{"formula": "scheelite-type BaMoO4", "xc": "revPBE", "enthalpy of formation [eV atom⁻¹]": -2.5, "expt.": "formation enthalpy -1550 kJ/mol (scheelite, tetragonal, powder, 298.15 K, solution calorimetry)"}